DFT results

crystal & space group & system & functional & result & experimental value \\
\hline
CeYPt2 & Amm2 & - & r2SCAN meta-GGA & Ce 5d PDOS at E$_F$ (states/eV/Ce atom) 0.70; Ce 4f PDOS at E$_F$ (states/eV/Ce atom) 1.38; Y 4d PDOS at E$_F$ (states/eV/Y atom) 0.71; Pt 5d PDOS at E$_F$ (states/eV/Pt atom) 0.12 & - \\
alpha-Si$_3$N$_4$ & - & interstitial aluminum (Al$_\text{i}$), optimal growth conditions for forming the defect & r2SCAN with HSE06 band edges & formation energy at the VBM for charge state +3 -2.39 eV; formation energy at the VBM for charge state +2 -0.52 eV & - \\
ZnH2C4O4 & C2/c & - & r2SCAN meta-GGA & valence-band separation E$_{v1}$ − E$_{v2}$ 0.00 eV & - \\
inverse spinel MgGa$_2$O$_4$ & P4$_1$22, #91 & gallium monovacancy (V$_\text{Ga}$), Wyckoff 4b, (x, y, z) = (0.5, 0.24, 0) & r2SCAN with HSE06 band edges & zero-phonon transition energy for electron capture by the q = -2 defect 1.52 eV; Franck–Condon shift for electron capture at charge -2 1.02 eV; mean phonon energy ħω for electron capture at q = -2 63 meV; lower bound on the HR factor for electron capture at charge -2 16.2; classical electron capture barrier for charge state -2 0.06 eV & - \\
tetragonal CaMg$_4$Zn$_2$ & P4$_2$/mnm, #136 & - & r2SCAN meta-GGA & average Bader volume per Ca atom 16.7 Å3; average Bader volume per Mg atom 11.0 Å3; average Bader volume per Zn atom 46.9 Å3 & - \\
perovskite KNiF$_3$ & - & geometry optimized at the r²SCAN+U level & RPA & K$_0$ 93 GPa & bulk modulus = 85.1 GPa (adiabatic) \\
tetragonal Hf$_2$Au & I4/mmm, #139 & - & r2SCAN meta-GGA & optical dielectric constant (real part, 633 nm) 3.5; imaginary dielectric function ε$_2$(633 nm) 20 & - \\
C10H12O3 & P-1 & - & r2SCAN+rVV10 & conduction-band effective mass 4.40 mₑ & - \\